Cu$_{2}$HgSnS$_{4}$ (No. 121) by r²SCAN+rVV10 → E$_{form}$ -0.4 eV per atom
CaMnB$_{4}$ (No. 65) by r2SCAN → E$_{form}$ -0.4 eV per atom
CrB-type ZrPd by HSE06 → E$_{form}$ -0.8 eV per atom; vs observed: ZrPd (Cm): formation enthalpy -0.6353 eV/atom (high-temperature mixing calorimetry at 1400 K)
Na$_{2}$MnSc$_{2}$S$_{6}$ (No. 12) by r2SCAN → E$_{form}$ -1.6 eV per atom
CuAuSbTe (No. 166) by r2SCAN → E$_{form}$ 0.0 eV per atom
InGa$_{6}$ (No. 125) by r2SCAN → E$_{form}$ 0.1 eV per atom
AuIn$_{4}$P$_{2}$ (No. 12) by PBEsol → E$_{form}$ 0.0 eV per atom
Zr$_{3}$Rh$_{2}$Ga$_{4}$ (No. 174) by r2SCAN → E$_{form}$ -0.8 eV per atom
AgInSeS (No. 7), (2+2) SL by MACE-MPA-0 (machine-learned potential) → E$_{form}$ -0.4 eV per atom
CrF$_{2}$ (chromium difluoride) (No. 14) by RPBE → E$_{form}$ -2.2 eV per atom; vs observed: formation enthalpy -778 kJ/mol (298 K)
Mg$_{5}$Ga$_{2}$Sn$_{2}$ (No. 64) by r2SCAN → E$_{form}$ -0.1 eV per atom
LaRhO$_{3}$ (lanthanum rhodate) (No. 62) by r2SCAN → E$_{form}$ -2.4 eV per atom
SrHfTaIr2 (I-4m2) by r2SCAN → E$_{form}$ -0.7 eV per atom
tetradymite (Bi2Te2S) (R-3m) by RPA@r²SCAN → E$_{form}$ -0.3 eV per atom
Cs$_{2}$EuO$_{2}$ (No. 2) by r2SCAN → E$_{form}$ -1.9 eV per atom
MgTaPtAu (No. 123), (2+2) SL by WC (remark: doubtful: it includes the strain energy of another functional's geometry) → E$_{form}$ -0.5 eV per atom